DFT results

With HSE06 hybrid DFT, we obtain for Ca3N2 in C2/m a calculated least direct gap of 2.48 eV. In the lab, Ca3N2 (α, anti-bixbyite, Ia-3) shows a band gap of 1.55 eV.
Calculations on Ra3Tc2O8 in R-3m with HSE06 hybrid DFT yield a calculated least direct gap of 2.82 eV.
With HSE06 hybrid DFT, we obtain for SrV2(PO4)2·2H2O in C2/m a calculated least direct gap of 4.20 eV.
Calculations on Cd2 Fe1 I6 in C2/m with HSE06 hybrid DFT yield a calculated least direct gap of 2.99 eV and a calculated band gap with spin-orbit coupling of 2.61 eV.
With r²SCAN+U, we obtain for Ag2 F8 Ga1 Ni1 in P2/m a calculated least direct gap of 0.24 eV.
With HSE06 hybrid DFT, we obtain for In4 P1 Sb3 in P-43m a calculated least direct gap of 0.38 eV and a calculated band gap with spin-orbit coupling of 0.17 eV.
With HSE06 hybrid DFT, we obtain for Na3Sr3AlP4 in P63mc a calculated least direct gap of 1.79 eV and a calculated band gap with spin-orbit coupling of 1.79 eV.
With HSE06 hybrid DFT, we obtain for monoclinic Li2TiO3 a calculated least direct gap of 4.96 eV and a calculated band gap with spin-orbit coupling of 4.76 eV.
With HSE06 hybrid DFT, we obtain for Cs3 Pa1 Se4 in Cmmm a calculated least direct gap of 2.28 eV, a calculated band gap with spin-orbit coupling of 1.97 eV and a calculated least direct gap with spin-orbit coupling of 2.04 eV.
With HSE06 hybrid DFT, we obtain for Cd2 Mg1 Te3 in Cc a calculated least direct gap of 2.15 eV, a calculated band gap with spin-orbit coupling of 1.86 eV and a calculated least direct gap with spin-orbit coupling of 1.86 eV.
With HSE06 hybrid DFT, we obtain for Gd1 S2 Tl1 in R-3m a calculated least direct gap of 2.25 eV and a calculated band gap with spin-orbit coupling of 2.15 eV.
Calculations on LiAlSe2 in Pna21 with r2SCAN meta-GGA yield a calculated least direct gap of 3.81 eV. In experiments on it, the band gap is 3.6 eV (powder, optical band gap).
Calculations on Cl6 O1 Ru2 in C2/m with HSE06+D3 yield a calculated least direct gap of 1.24 eV, a density of 3.82 g/cm³ and an energy above competing phases of 73 meV/atom.
With r2SCAN meta-GGA, we obtain for Cl1 H4 K5 in R-3m a calculated least direct gap of 4.07 eV.
Calculations on H8 O8 Pt1 Sr2 in P2_1/c with HSE06 hybrid DFT yield a calculated least direct gap of 4.60 eV, a calculated band gap with spin-orbit coupling of 4.56 eV and a calculated least direct gap with spin-orbit coupling of 4.56 eV.
With HSE06 hybrid DFT, we obtain for Ag2 Co2 Np1 S6 in C2/m a calculated least direct gap of 1.57 eV.
With HSE06 hybrid DFT, we obtain for Ga1 I1 in I4/mmm a calculated least direct gap of 2.05 eV, a calculated band gap with spin-orbit coupling of 1.41 eV and a calculated least direct gap with spin-orbit coupling of 2.01 eV.
Calculations on C9H9ClCuN5 in P-1 with HSE06 hybrid DFT yield a calculated least direct gap of 3.81 eV and a calculated band gap with spin-orbit coupling of 3.78 eV.
With r²SCAN+rVV10, we obtain for C9H18N4O2 in P-1 a calculated least direct gap of 4.42 eV.
Calculations on C2 Ca1 in I4/mmm with HSE06 hybrid DFT yield a calculated least direct gap of 3.76 eV.
Calculations on rhombohedral LiNbO3 in R3c with HSE06 hybrid DFT yield a calculated least direct gap of 5.11 eV. When it is measured, the smallest direct gap is 4.3 eV (single crystal, 298 K, direct transition).
Calculations on Se3 Tl1 Y1 Zn1 in Cmcm with HSE06 hybrid DFT yield a calculated least direct gap of 2.76 eV, a calculated band gap with spin-orbit coupling of 2.54 eV and a calculated least direct gap with spin-orbit coupling of 2.64 eV.
With HSE06 hybrid DFT, we obtain for Ag1 F3 in Im-3 a calculated least direct gap of 2.32 eV.
With HSE06 hybrid DFT, we obtain for BaY2S4 in Cmcm a calculated least direct gap of 2.45 eV and a calculated band gap with spin-orbit coupling of 2.17 eV.
With HSE06 hybrid DFT, we obtain for Cs2 F6 Ge1 in Fm-3m a calculated least direct gap of 8.75 eV.
Calculations on chalcopyrite ZnSnSb2 with HSE06 hybrid DFT yield a calculated least direct gap of 0.58 eV. Experimentally, ZnSnSb2 (I-42d) has a band gap of 0.4 eV (chalcopyrite, 298 K).
Calculations on Ag2MnSiSe4 in Pmn21 with HSE06 hybrid DFT yield a calculated least direct gap of 2.01 eV.
With r²SCAN+U, we obtain for Fe2 Ni1 O6 Si1 in P2_1/c a calculated least direct gap of 2.58 eV.
Calculations on Ag1 Dy1 Eu1 S3 in C2/m with HSE06 hybrid DFT (remark: 4f levels left out) yield a calculated least direct gap of 1.03 eV.
Calculations on Ca1 Li2 O4 Si1 in I-42m with HSE06 hybrid DFT yield a calculated least direct gap of 7.80 eV.
Calculations on Ag1 Au1 O2 in Pmmm with HSE06 hybrid DFT yield a calculated least direct gap of 1.04 eV, a calculated band gap with spin-orbit coupling of 0.63 eV and a calculated least direct gap with spin-orbit coupling of 1.14 eV.
Calculations on O24 P6 Sb1 Ta2 Ti1 in R3 with r²SCANh yield a calculated least direct gap of 2.47 eV, a calculated band gap with spin-orbit coupling of 2.46 eV, a density of 3.87 g/cm³ and an energy above competing phases of 9 meV/atom.